First-principles data

orthorhombic Sr-Ga-Al compound Sr3Ga9Al2 (No. 71)
functional: r2SCAN meta-GGA
Vzz at the Al nucleus: -1.21 ×10²¹ V/m²
EFG asymmetry parameter η at the Al site: 0.92
size of the Al NMR quadrupolar coupling CQ: 4.29 MHz
maximum aluminum nuclear quadrupole resonance (NQR) frequency: 1.15 MHz

triclinic rubidium tin molybdenum fluoride RbSn2MoF8 (No. 2)
functional: r2SCAN+U
magnitude of the Mo spin magnetic moment with spin-orbit coupling: 1.73 μB

V3Mn (R-3m), j: 1.0, double counting: fixed, bands: pbesol, kelvin: 600
functional: PBEsol+DMFT at 600 K with J = 1 eV and a fixed double counting
magnetic-ion contribution to the states at the poorer edge of the DMFT gap (0 if there is no gap or a wide band sets it): 0.00 %

non-crystalline 78.8SiO2·7.9Al2O3·7.9Y2O3·5.5B2O3
functional: r2SCAN+rVV10
remark: a learned potential made the glass
mass density (ρ): 2.698 g/cm³
elastic modulus (E): 65.092 GPa
mean number of nearest neighbours around a cation: 4.194
avg. bond length: 1.760 angstrom
energy of formation ΔEf: -3.070 eV per atom

orthorhombic Ag-Cu-Al compound Ag2CuAl (No. 47)
functional: HSE06 hybrid DFT
mean atomic volume: 15.5 A^3/atom

tetragonal europium cobalt phosphide EuCo2P2 (No. 139)
functional: r2SCAN meta-GGA
plasma frequency: 3.93 eV
rms electron group velocity at EF: 3.83 ×10⁵ m/s
ρ0 × λ: 13.2 ×10⁻¹⁶ Ω m²
minimum plasma frequency: 3.54 eV
maximum plasma frequency: 4.10 eV
resistivity–mean free path product along the best axis: 11.8 ×10⁻¹⁶ Ω m²

trigonal NiVSbO6 (No. 163)
functional: r2SCAN+U
electron effective mass m*: 2.00 m0

cubic Na6GeI8 (No. 225)
functional: HSE06 hybrid DFT
theoretical energy band gap: 3.60 eV

cubic lanthanum gallium chromium oxide La3Ga3Cr2O12 (No. 230), temperature: 300
functional: r2SCAN meta-GGA
r2SCAN BTE 4ph share of heat-carrying phonon scattering at T = 300 K: 2.8 %

triclinic Co-Pt-Cu compound CoPt4Cu5 (No. 2)
functional: r2SCAN+SOC
μ₀M_spin: 0.25 T

tetragonal Ti-In-Bi compound Ti5In2Bi (No. 139)
functional: PBEsol+DMFT
largest local d moment surviving at long times in the paramagnet: 0.268 μB
largest instantaneous d-shell magnetic moment: 1.690 μB
quasiparticle mass renormalization: 1.308

C54 TiGe2 (Fddd), dilute Ta solute
functional: r2SCAN meta-GGA
remark: it replaces Ti
solution enthalpy at the solid solubility limit: 0.12 eV
solute misfit volume: 0.4 Å³ per solute atom

hexagonal zirconium zinc indium carbide Zr4ZnInC2 (No. 187)
functional: PET-OMat-S (machine-learned potential)
enthalpy of formation: -0.66 eV per atom

cubic Ca-Rh compound CaRh2 (No. 227)
functional: r2SCAN meta-GGA
room-temperature resistivity: 75.0 μΩ cm

2H-Ge
functional: Tersoff (force field)
lowest ω_opt(Γ) (< 0 if imaginary): 110.9 1/cm

rhombohedral ordered Ba0.75Ca0.25Mg2 (No. 160)
functional: r2SCAN meta-GGA
incompressibility: 24 GPa

rhombohedral Y6TeO12 (No. 148)
functional: r2SCAN meta-GGA
remark: without LO-TO splitting
ω_max(Γ): 702 1/cm

tetragonal AgIn2AsS2 (No. 119), holes
functional: r2SCAN+SOC
remark: The undoped crystal's own electrons and holes change the coefficient by 10 μV/K or more up to 10¹⁹ per cm³ at 600 K and up to 10²⁰ at 900 K, and the second set's often at heavier doping and lower temperature too. Those values, of which some even have their sign reversed, hang on the gap, and on giving electrons and holes the same relaxation time. r2SCAN usually makes a gap too narrow. HSE06 gives these bands a gap of 0.77 eV
thermopower S with 1e+18 carriers/cm³ at 900 K: -105 μV K⁻¹
thermopower S with 1e+19 carriers/cm³ at 900 K: 50 μV K⁻¹
thermopower S with 1e+20 carriers/cm³ at 900 K: 298 μV K⁻¹
thermopower S with 1e+21 carriers/cm³ at 900 K: 146 μV K⁻¹

rhombohedral PaHIBr (No. 160)
functional: r2SCAN+rVV10
D(EF): 0.055 per eV per atom

monoclinic C4H15NO12Si5 (No. 4)
functional: r2SCAN+rVV10
m*e (∥ layers): 0.56 m0
electron DOS effective mass: 0.56 m0
Nc at 300 K: 1.1e+19 per cm³
splitting between the lowest and second-lowest conduction bands: 0.91 eV
hole effective mass mp*: 32 m0
in-plane hole effective mass: 34 m0

monoclinic K2VOF5 (No. 8)
functional: r2SCAN+SOC
r2SCAN Eg w/ SOC: 3.29 eV

rhombohedral ordered Mg0.5Hg0.5Se (No. 160)
functional: r2SCAN+rVV10
energy above the ground-state hull: 36 meV/atom
cohesive energy per atom: 2.82 eV per atom
calculated density: 5.79 g/cm³
energy of formation including the spin-orbit interaction: -0.834 eV per atom

monoclinic Mg-Pd-Ga compound MgPd8Ga2 (No. 12)
functional: r2SCAN meta-GGA
bare intraband plasma frequency ħω_p: 4.67 eV
minimum Drude plasma frequency over polarization directions: 4.26 eV
−Re(ε)/Im(ε) at a wavelength of 633 nm: 0.42
solar absorptance αs (opaque): 35 %
visible light transmittance of a 10 nm film: 27 %
spectral extent of optical hyperbolicity: 0.00 eV

hexagonal Sr-La-Cu compound SrLa2Cu6(10-10) slab (No. 191), 12.8 Å film
functional: HSEsol
remark: doubtful: it includes the strain energy of another functional's geometry
surface energy per unit area: 1.19 J/m²

non-crystalline Ge46Te14S40
functional: r2SCAN+rVV10
remark: a learned potential made the glass
mass density (ρ): 4.09 g/cm³

P_(Ge,Si) at the Ti5Si3(0001)/Si0.5Ge0.5(111) interface, 1.88×10¹⁴ per cm²
functional: r2SCAN meta-GGA
remark: another sort of site lies lower; the contact is strongly strained; an idealized interface; this method failed its lab check
relative energy (Si site in the 2nd atomic layer of Ti5Si3 vs. main interface site): 0.00 eV
energy to move the dopant from the main interface site to the Si site in the third atomic layer of Ti5Si3: 0.82 eV
relative energy of an interstitial in the bulk of Ti5Si3 (main interface site as zero): -1.49 eV
energy change on moving the impurity from the main interface site to the Si site in the bulk of Ti5Si3: 0.76 eV

Y6As5Se (C2/m)
functional: r2SCAN meta-GGA
real permittivity ε′ at 633 nm: 10
dielectric loss factor ε″ at 633 nm wavelength: 6.9

Cs3AsS4 (Pnma), interstitial S
functional: r2SCAN+rVV10 with HSE06 band edges
free-to-bound emission linewidth at 300 K (electron capture in charge state +1): 0.39 eV

tetragonal zirconium telluride ZrTe (No. 129), +2.4% biaxial strain in the (001) plane
functional: rVV10
mean atomic volume: 27.2 A^3/atom
experiment: unstrained ZrTe (P-6m2): volume = 23.68 Å³/atom (diffraction)

Y3ScAg2 (P4/mmm)
functional: r2SCAN meta-GGA
Y 4d orbital occupancy per atom: 2.2
occupied Y 4d band center relative to the Fermi level: -1.48 eV
Sc 3d orbital occupancy per atom: 1.7
occupied Sc 3d band center relative to the Fermi level: -0.80 eV
Ag 4d orbital occupancy per atom: 9.7
occupied Ag 4d band center relative to the Fermi level: -5.27 eV

Pm-3m SrHg(110) on Pm-3m NbO(100)
functional: r2SCAN+rVV10
work per unit area to separate the interface into two free surfaces: 1.97 J/m²
shortest interatomic distance across the interface: 2.54 angstrom
CPD: -0.00949 eV

orthorhombic palladium copper germanide Pd3CuGe2 (No. 72)
functional: r2SCAN meta-GGA
Pd 4d partial density of states at the Fermi level per eV per Pd atom: 0.34
Cu 3d partial density of states at the Fermi level per eV per Cu atom: 0.16
Ge 4s partial density of states at the Fermi level per eV per Ge atom: 0.13
Ge 4p partial density of states at the Fermi level per eV per Ge atom: 0.59